{"formula": "brannerite-type cadmium metavanadate", "sg": "C2/m", "xc": "DFT-r2SCAN", "volume per atom [Å^3/atom]": 12, "measured": "volume 12.01 Å³/atom (diffraction)"}
{"formula": "stannous iodide", "sg": "C2/m", "case": "isolated sheet, 1 ML", "xc": "r2SCAN+rVV10", "cleavage energy Ecl [J m⁻²]": 0.2}
{"formula": "Rh2Al2Sn", "sg": "P-3m1", "xc": "DFT-HSE06", "density of states N(E) averaged over approximately EF ± 0.2 eV [states/eV per atom]": 0.332, "VRH shear modulus G [GPa]": 67.74, "E_VRH [GPa]": 178.1, "C11 [GPa]": 264.5, "C12 [GPa]": 106.9, "C13 [GPa]": 108.7}
{"formula": "Ir3Zn2", "sg": "R-3m", "case": "193Ir Mössbauer effect", "xc": "DFT-r2SCAN", "average Mössbauer isomer shift (IS) referenced to iridium metal [mm/s]": -0.19}
{"formula": "D019 Fe3Ge", "xc": "DFT-PBEsol", "plasma frequency of the majority-spin carriers [eV]": 3.1, "density of states at the Fermi energy in the majority spin channel [per eV per atom]": 0.22, "e–ph coupling parameter λ_maj of majority-spin electrons": 0.20, "majority-spin transport electron-phonon coupling constant": 0.21, "minority-spin plasma energy [eV]": 2.5, "N(EF) for minority spin [per eV per atom]": 0.35}
{"formula": "NiRuIrPt", "sg": "P4mm", "xc": "DFT-r2SCAN", "ηQ(Ni)": 0.00, "size of the Ni NMR quadrupolar coupling CQ [MHz]": 3.80, "highest nuclear quadrupole resonance frequency of nickel [MHz]": 1.90, "Ru-site Vzz [×10²¹ V/m²]": -1.20, "ηQ(Ru)": 0.00}
{"formula": "IrAsS", "sg": "Pca21", "xc": "PET-OMAD-S (machine-learned potential)", "volume per atom [Å^3/atom]": 16}
{"formula": "Ca4RhCu3", "sg": "Pmm2", "xc": "DFT-r2SCAN", "L* (CIELAB colour)": 80, "CIELAB a*": -2, "CIELAB b*": 7, "C*ab": 8}
{"formula": "Fe2Pt8Cu", "sg": "C2/m", "xc": "DFT-r2SCAN", "iron 3d density of states at the Fermi energy per eV per iron atom": 0.69, "platinum 5d density of states at the Fermi energy per eV per platinum atom": 0.65, "copper 3d density of states at the Fermi energy per eV per copper atom": 0.25}
{"formula": "B2 IrAl", "case": "Sc_Ir, 1 of 16 replaced", "xc": "r2SCAN-L", "remark": "doubtful: it includes the strain energy of another functional's geometry", "ΔE_sub [eV]": 1.8}
{"formula": "ordered RuSn0.5Si0.5", "sg": "P4/mmm", "xc": "DFT-r2SCAN", "modulus of rigidity [GPa]": 67.2, "Young's modulus (Y) [GPa]": 183, "transverse contraction ratio": 0.36, "theoretical density [g cm⁻³]": 10, "hydrostatic bulk modulus [GPa]": 221, "universal anisotropy index A^U": 1.4}
{"formula": "Ag2AuCoO4", "sg": "Pm", "xc": "DFT-HSE06", "computed energy band gap [eV]": 1.9}
{"formula": "Cs2Co(SO4)2·6H2O", "sg": "P21/c", "xc": "r2SCAN+U", "B/G": 2.85, "longitudinal speed of sound [km s⁻¹]": 3.74, "transverse sound velocity [km s⁻¹]": 1.83, "mean sound velocity vm [km s⁻¹]": 2.05, "θD [K]": 269, "κ_min [W m-1 K-1]": 0.80}
{"formula": "melt-quenched amorphous Sb36Se30Te34", "xc": "r2SCAN+rVV10", "remark": "a learned potential made the glass; this method failed its lab check; its conductivities tend to be low", "κAF at 300 K [W m-1 K-1]": 0.167, "Dth at 300 K [mm²/s]": 0.137}
{"formula": "Ge3Te4", "sg": "R-3m", "xc": "HSE06+D3", "volume per atom [Å^3/atom]": 25}
{"formula": "Ag2SnTe3", "sg": "Cc", "xc": "r2SCAN+rVV10", "modulus of rigidity [GPa]": 12.1, "Young's modulus (Y) [GPa]": 33.0, "transverse contraction ratio": 0.36, "theoretical density [g cm⁻³]": 6.05, "hydrostatic bulk modulus [GPa]": 39.3, "universal anisotropy index A^U": 1.2}
{"formula": "Ca2Ag3In2", "sg": "C2/m", "xc": "DFT-r2SCAN", "calcium 3d density of states at the Fermi energy per eV per calcium atom": 0.49, "silver 4d density of states at the Fermi energy per eV per silver atom": 0.056, "indium 5s density of states at the Fermi energy per eV per indium atom": 0.037, "indium 5p density of states at the Fermi energy per eV per indium atom": 0.91}
{"formula": "Co2Mn3O8", "sg": "Pmn21", "xc": "DFT-HSE06", "computed energy band gap [eV]": 2.2}
{"formula": "NaEuP4O12", "sg": "P21/c", "xc": "DFT-r2SCAN", "heat of formation [eV atom⁻¹]": -2.5}
{"formula": "4H-NbSe2", "sg": "P-6m2", "case": "Te substituting for Se (site 3 of 4), 1 in 24", "xc": "r2SCAN+D3(BJ)", "density of states N(E) averaged over approximately EF ± 0.4 eV [states/eV per atom]": 0.726}
{"formula": "melt-quenched amorphous As20In18Se62", "xc": "r2SCAN+rVV10", "remark": "a learned potential made the glass", "average Born effective charge of As [e]": 2.04, "average Born effective charge of In [e]": 3.14, "average Born effective charge of Se [e]": -1.57}
{"formula": "Y8SiBi5", "sg": "I-4", "xc": "r2SCAN+rVV10", "DOS at EF with SOC [per eV per atom]": 0.45}
{"formula": "MnNiP4", "sg": "P2/m", "xc": "DFT-r2SCAN", "bulk modulus [GPa]": 168}
{"formula": "Sn2SiF8", "sg": "C2/m", "case": "119Sn Mössbauer effect", "xc": "r2SCAN+rVV10", "Sn IS vs. CaSnO3 or SnO2 [mm/s]": 3.89, "QS(Sn) [mm/s]": 1.99, "Sn-site Vzz [×10²¹ V/m²]": -23.8, "ηQ(Sn)": 0.22}
{"formula": "dicalcium stannate", "sg": "Imma", "case": "for T = 300 K", "xc": "DFT-r2SCAN", "κ_lat [W m-1 K-1]": 13, "kL (no isotope scattering) [W m-1 K-1]": 13, "polycrystalline lattice thermal conductivity (100 nm grain size) [W m-1 K-1]": 7.0, "lattice thermal diffusivity αL [mm²/s]": 5.6, "CV [MJ/(m³ K)]": 2.26, "heat-capacity-weighted anharmonic phonon linewidth as a percentage of frequency": 1.2}
{"formula": "L21 YAu2In", "xc": "DFT-r2SCAN", "bulk modulus [GPa]": 101}
{"formula": "Nb (110) [Im-3m]/BaTe3 (100) [P-421m] interface", "xc": "r2SCAN+rVV10", "remark": "this method failed a lab check: work of separation", "work of separation W_sep [J m⁻²]": 2.64}
{"formula": "ordered Hf0.5Zr0.5O2", "sg": "P21", "xc": "DFT-r2SCAN", "modulus of rigidity [GPa]": 112, "Young's modulus (Y) [GPa]": 287, "transverse contraction ratio": 0.28, "theoretical density [g cm⁻³]": 8.20, "hydrostatic bulk modulus [GPa]": 213, "universal anisotropy index A^U": 0.19}
{"formula": "V2O3(SeO4)2", "sg": "C2/c", "xc": "DFT-r2SCAN", "volume per atom [Å^3/atom]": 13}
{"formula": "La2Rh2Pd4B", "sg": "P4/mmm", "xc": "DFT-r2SCAN", "average interband contribution to Im(ε) in the 800–2500 nm range": 9.9}
{"formula": "KCd4SbP2", "sg": "R-3m", "xc": "r2SCAN+rVV10", "K-site Vzz [×10²¹ V/m²]": -0.70, "ηQ(K)": 0.00, "size of the K NMR quadrupolar coupling CQ [MHz]": 1.03, "highest nuclear quadrupole resonance frequency of potassium [MHz]": 0.514, "Sb-site Vzz [×10²¹ V/m²]": 4.80, "ηQ(Sb)": 0.00}
{"formula": "MgTa2C", "sg": "P63/mmc", "xc": "MACE-MPA-0 (machine-learned potential)", "VRH shear modulus G [GPa]": 58.03, "E_VRH [GPa]": 152.5, "C11 [GPa]": 256.2, "C12 [GPa]": 120.4, "C13 [GPa]": 78.10, "C33 [GPa]": 190.5}